Calculated properties

Q: What does r²SCAN+D3(BJ) give for KRbTl2O2 (Cm) (remark: without LO-TO splitting)?
A: The maximum zone-center phonon frequency (no LO-TO splitting) is 376 cm^-1.

Task: estimate the PET-OMat-S (machine-learned potential) result for AgY2Se (Cmcm) (remark: without LO-TO splitting).
Answer: maximum zone-center phonon frequency (no LO-TO splitting) 195 cm^-1

Task: estimate the r²SCAN result for TiNi4 (I4/m) (remark: without LO-TO splitting).
Answer: maximum zone-center phonon frequency (no LO-TO splitting) 258 cm^-1

Q: What does r²SCAN give for Fe2SiGe (P4/mmm) (remark: without LO-TO splitting)?
A: The maximum zone-center phonon frequency (no LO-TO splitting) is 352 cm^-1.

Q: What does r²SCANh give for Ti7La4Pb4O24 (P1) (remark: without LO-TO splitting)?
A: The maximum zone-center phonon frequency (no LO-TO splitting) is 816 cm^-1.

Q: What does r²SCAN give for Hg3K6O (C2/m) (under an applied pressure of 3 GPa) (remark: without LO-TO splitting)?
A: The maximum zone-center phonon frequency (no LO-TO splitting) is 315 cm^-1.

Task: estimate the HSE result for GaCu7 (Fm-3m) (remark: without LO-TO splitting).
Answer: maximum zone-center phonon frequency (no LO-TO splitting) 233 cm^-1

Task: estimate the GGA-PBEsol result for Cu4CoTa (F-43m) (at the lattice parameters of TaIrCu4) (remark: without LO-TO splitting).
Answer: maximum zone-center phonon frequency (no LO-TO splitting) 402 cm^-1

In experiments on V2O5 (layered V2O5 (PDF 41-1426), Pmmn), the highest zone-centre phonon is 996 cm⁻¹ (powder, operando Raman spectroscopy).
Q: What does r²SCAN give for vanadia (V2O5) (Pbam) (remark: has imaginary modes; without LO-TO splitting)?
A: The maximum zone-center phonon frequency (no LO-TO splitting) is 1050 cm^-1.

Q: What does GGA-PBEsol give for Zn2BeSTe2 (P63mc) (+1.5% biaxial strain parallel to (11-20)) (remark: without LO-TO splitting)?
A: The maximum zone-center phonon frequency (no LO-TO splitting) is 563 cm^-1.

Task: estimate the PET-MAD-S 1.6 (machine-learned potential) result for SnCuPd2 (Pmma) (remark: without LO-TO splitting).
Answer: maximum zone-center phonon frequency (no LO-TO splitting) 192 cm^-1

Task: estimate the GGA-PBEsol result for InAl4P2N3 (R3m) (remark: without LO-TO splitting).
Answer: maximum zone-center phonon frequency (no LO-TO splitting) 734 cm^-1